Simulation summary

According to r²SCAN+rVV10 shifted to the HSE06 gap, rhombohedral BiTlNa2Br6 (R3, #146) has a direct absorption edge (α = 1 μm⁻¹) of 3.77 eV, a calculated absorption onset relative to the band gap of 0.08 eV, a direct absorption edge (α = 10 μm⁻¹) of 3.96 eV, a direct contribution to the absorption coefficient at 589 nm of 0.00 per μm and an ideal solar conversion efficiency of a 0.5 micron thick PV cell without phonon-assisted absorption of 0.3 %.
According to r²SCAN with HSE06 band edges, Zr vacancy in ZnZrNb2O8 (P2) (remark: further charges may be stable) has a transition level ε(2+/0) measured from the VBM of 0.95 eV, a transition level ε(2+/0) measured down from the CBM of 3.91 eV, a transition level ε(0/4-) measured from the VBM of 1.73 eV and a transition level ε(0/4-) measured down from the CBM of 3.13 eV.
At the r2SCAN meta-GGA level, tetragonal MgLa2Ca (P4/mmm, #123) shows an unscreened Drude ħω_p of 2.26 eV, an energy of the lowest plasmon mode of 9.90 eV, a Q_LSP (−ε′/ε″) at 633 nm of 0.64, a solar absorptivity of the opaque material of 39 %, a T_vis of a 10 nm film of 34 % and an interband ε2 averaged over 800–2500 nm of 37.
According to DFT (PBEsol), tetragonal Ag4BC (P4/mmm, #123) (remark: doubtful: the cell and its end members may not have kept one structure) has an enthalpy of mixing ΔH_mix from the Fm-3m end members Ag2B and Ag2C of -3.132 meV per atom.
According to r2SCAN meta-GGA, amorphous tantalum barium zirconium oxide (Ta0.54Ba0.31Zr0.15O1.96) (remark: a learned potential made the glass) has a zero-frequency dielectric constant of 16.861.
At the optB88-vdW level, rhombohedral ZrYP2 (R-3m, #166) shows an average DOS within approximately ±0.2 eV of the Fermi level of 0.396 states/eV per atom and a Fermi velocity averaged over the Fermi surface of 6.155 10⁵ m/s.
According to HSE06 hybrid DFT, C4H8Cl3NO (Cc) has a calculated band gap of 5.2 eV.
According to r2SCAN meta-GGA, tetragonal Ir3NiTi4 (I4/mmm, #139) (remark: metallic, and in good metals electrons carry most of the heat) has a bulk/shear modulus ratio of 3.77, a longitudinal sound velocity of 4.96 km/s, a transverse sound velocity of 2.20 km/s, a mean sound velocity vm of 2.48 km/s, a θD of 303 K and a minimum lattice thermal conductivity κ_min of 0.87 W m-1 K-1.
According to r²SCAN+rVV10, monoclinic AcCa2TlTe4 (P2/m, #10) has a convex hull distance ΔE_hull of 50 meV per atom, an E_coh of 4.17 eV per atom, a mass density of 6.00 g/cm³ and a ΔHf (incl. SOC) of -1.566 eV per atom.
At the r²SCAN+U level, AgV2(P2O7)2 (P-1) shows an electron effective mass along a direction 3° from [100] of 3.5 m0 and a me* (12° from [011]) of 17 m0.
At the r²SCAN+rVV10 level, amorphous Si19.3Al14.4Ca10.1O28.1N28.1 (remark: a learned potential made the glass; this method failed its lab check; its conductivities tend to be low) shows a thermal conductivity at 100 K from Allen-Feldman theory of 0.463 W m-1 K-1, a thermal conductivity at 150 K from Allen-Feldman theory of 0.700 W m-1 K-1, a thermal conductivity at 200 K from Allen-Feldman theory of 0.871 W m-1 K-1, a thermal conductivity at 250 K from Allen-Feldman theory of 0.995 W m-1 K-1, a thermal conductivity at 400 K from Allen-Feldman theory of 1.20 W m-1 K-1 and a thermal conductivity at 500 K from Allen-Feldman theory of 1.27 W m-1 K-1.
According to r²SCAN+rVV10, monoclinic C5H11ClN4O (P21, #4) has a V/N of 9 Å3/atom. In experiments on C5H11ClN4O (P21), the volume is 9.14 Å³/atom (150 K, diffraction).
At the r2SCAN meta-GGA level, orthorhombic Al2Zn3Ba (Cmcm, #63) shows a V/N of 20 Å3/atom.
According to AMSET without the carriers' screening of phonons (r²SCAN's bands fitted to HSE06's, with spin-orbit coupling), PaCoGe (F-43m) (temperature: 900, bands: hse06, carriers: holes, doping: 19) has a Seebeck coefficient calculated with AMSET at 900 K and a hole concentration of 10¹⁹ cm⁻³ of 264 μV/K, a (S²σ)_max for hole doping (AMSET, T = 900 K) of 66.6 μW/(cm K²), a maximum p-type power factor along the best axis at 900 K from AMSET of 66.6 μW/(cm K²), an AMSET peak σS² along the most favorable axis divided by σS² along the least favorable axis at equal p-type doping and 900 K of 1.0 and a maximum p-type thermoelectric figure of merit at 900 K (assumed κL) of 1.79.
At the r²SCAN+D3(BJ)-ATM level, monoclinic V2Sr3AsO7 (Cm, #8) (small pair separation) (remark: doubtful: the reference from which the result counts may be unsound) shows an E_int of the pair (< 0 for attraction) of -2.451 eV.
At the r²SCAN+rVV10 shifted to the HSE06 gap level, ReHCl6 (P-1) shows a refractive index n (λ → ∞) of 2.36, an electronic part of the relative permittivity (εel) of 5.57, a refractive index n (λ = 589 nm) of 2.50, a double refraction at long wavelengths of 0.519, a refractive-index anisotropy at 589 nm of 0.969 and a direct absorption edge (α = 1 μm⁻¹) of 1.36 eV.